Within DFT-r2SCAN, a (010) thin film of Sr₅Si₄ (around 7 Å in thickness) is found to have a density of states within about 0.2 eV of the Fermi level of 0.597 states/eV per atom. Y₃Ir₈B₆ (No. 69) was studied in DFT-r2SCAN, where its absorption of a small sphere in water (400 to 700 nm) equals 13 μm²/μm³ and its absorption of a small sphere in water (700 to 1350 nm) equals 3.7 μm²/μm³. TlGaSiO₄ (No. 159) was studied in DFT-r2SCAN, where its electron mass (in the ab plane) equals 0.82 m_e and its electron mass (along c) equals 0.79 m_e. Within r²SCAN+rVV10 shifted to the HSE06 gap, Sn₃Se₂Cl₂ (No. 12) is found to have a refractive index at 589 nm (at 20° from a) of 3.28, a refractive index at 589 nm (along b) of 3.58 and a refractive index at 589 nm (at 31° from c) of 5.00. NiGa2Nb8Te8 (I222) (double counting: fixed, bands: pbesol, kelvin: 600) was studied in PBEsol+DMFT at 600 K with a fixed double counting, where its magnetic ions' share of the states at the poorer edge of the gap by DMFT, taken as 0 if there is no gap or a wide band sets it equals 0.00 %. Free holes in Cs₂YbCl₄ (No. 139) was studied in HSE06 + SOC (remark: The holes are so heavy that they may hop rather than move in bands, which the calculation assumes), where its Seebeck coefficient at 300 K (doping 1e+18 per cm³) equals 810 μV/K, its Seebeck coefficient at 300 K (doping 1e+19 per cm³) equals 612 μV/K, its Seebeck coefficient at 300 K (doping 1e+20 per cm³) equals 414 μV/K and its Seebeck coefficient at 300 K (doping 1e+21 per cm³) equals 220 μV/K. Within DFT-r2SCAN, Y₄RhPd₂ (No. 166) is found to have an interband ε2 (0.5 eV) of 60, an interband ε2 (0.75 eV) of 57, an interband ε2 (1 eV) of 34, an interband ε2 (1.25 eV) of 19, an interband ε2 (1.5 eV) of 14 and an interband ε2 (2 eV) of 11. Within DFT-r2SCAN, CaAl9HfO15(BO3) (P63/m) is found to have a volume of 9.3 Å³ per atom. PrMnO₄ (No. 141) was studied in DFT-r2SCAN, where its density equals 4.94 g/cm³ and its energy above competing phases equals -42 meV/atom. Bi₂CuInO₆ (No. 1) was studied in r²SCAN+rVV10, where its density equals 8.74 g/cm³, its energy above competing phases equals 80 meV/atom and its cohesive energy equals 4.16 eV/atom. K₂DyHoO₄ (No. 10) was studied in DFT-r2SCAN (remark: 4f levels left out), where its energy above hull equals 0.0 meV/atom and its density equals 6.14 g/cm³. Within diffusion Monte Carlo on cohesion (with LDA's fixed nodes), dipotassium cyanurate (K₂C₃O₃N₃H) (No. 63) is found to have a cohesive energy by diffusion Monte Carlo of 5.11 eV per atom. Within DFT-r2SCAN, the zinc silicate-IV(010) surface (outermost layer O, subsurface Zn) is found to have a filled surface states above valence top of 1.41 eV and a tensile surface stress averaged over directions of 1.4 N/m. BaCu2As2 (P4/mmm) was studied in DFT-r2SCAN, where its reflectance (450 nm) equals 34 %, its reflectance (550 nm) equals 32 %, its reflectance (633 nm) equals 27 % and its reflectance (650 nm) equals 28 %. The point defect C_O in benitoite-type BaSi₄O₉ (Wyck. 6k, x/a = 0.4, y/b = 0.26, z/c = 0.25) was studied in r²SCAN with HSE06 band edges (remark: further charges may be stable), where its zero phonon line (electron capture at charge 0) equals 3.19 eV, its relaxation energy (electron capture at charge 0) equals 1.33 eV, its mean phonon energy (electron capture at charge 0) equals 74 meV, its lower bound on the Huang Rhys factor (electron capture at charge 0) equals 18.1 and its emission peak if radiative (electron capture at charge 0) equals 1.86 eV. lead(II) selenide (PbSe) (No. 186) was studied in r²SCAN + SOC (remark: The undoped crystal's own electrons and holes change the coefficient by 10 μV/K or more up to 10¹⁸ per cm³ at 300 K, up to 10¹⁹ at 600 K and up to 10²⁰ at 900 K, and the second set's often at heavier doping and lower temperature too. Those values, of which some even have their sign reversed, hang on the gap, and on giving electrons and holes the same relaxation time. r2SCAN usually makes a gap too narrow. HSE06 gives these bands a gap of 0.11 eV), where its undoped Seebeck coefficient (300 K) equals 19 μV/K, its undoped Seebeck coefficient (600 K) equals -30 μV/K and its undoped Seebeck coefficient (900 K) equals -39 μV/K. UCoAs₂ (No. 129) was studied in DFT-PBEsol, where its lattice constant a equals 3.913 Å, its lattice constant c equals 8.809 Å, its density equals 11.00 g/cm³ and its mean distance to the nearest neighbour equals 2.605 Å. Measurements on UCoAs2 (P4/nmm) find a = 3.962, c = 9.149 Å (diffraction). Within HSE06 + SOC, mobile electrons in Li₂MgPb (No. 225) is found to have a Seebeck coefficient at 900 K (doping 1e+18 per cm³) of 4 μV/K, a Seebeck coefficient at 900 K (doping 1e+19 per cm³) of 4 μV/K, a Seebeck coefficient at 900 K (doping 1e+20 per cm³) of 4 μV/K and a Seebeck coefficient at 900 K (doping 1e+21 per cm³) of 2 μV/K. La₂Pt₃CuSb₄ (No. 115) was studied in DFT-r2SCAN, where its quadrupole coupling size (Cu) equals 9.79 MHz and its highest NQR line (Cu) equals 4.90 MHz. Within PBEsol+SOC, Sc₂MnCuGe₄ (No. 38) is found to have a computed band gap of 0.00 eV. Mobile electrons in calcite-type zinc carbonate was studied in r²SCAN + SOC, where its Seebeck coefficient at 300 K (doping 1e+18 per cm³) equals -511 μV/K, its Seebeck coefficient at 300 K (doping 1e+19 per cm³) equals -315 μV/K, its Seebeck coefficient at 300 K (doping 1e+20 per cm³) equals -136 μV/K and its Seebeck coefficient at 300 K (doping 1e+21 per cm³) equals -38 μV/K. Lu₂TiO₅ (No. 62) was studied in DFT-r2SCAN, where its distance to the next valence band equals 0.00 eV. Within DFT-PBEsol, ZrSi2-type hafnium digermanide (+2% strain along the [001] axis, no transverse cell relaxation) (remark: without LO-TO splitting) is found to have a highest zone-center phonon frequency of 227 cm⁻¹. Within r²SCAN+rVV10 with HSE06 band edges, the silver indium sulfide (110) [I-42d]/zinc silicon arsenide (110) [I-42d] heterointerface (remark: not checked against measurements) is found to have a valence offset (film less substrate) of -0.84 eV and a conduction offset (film less substrate) of -1.08 eV.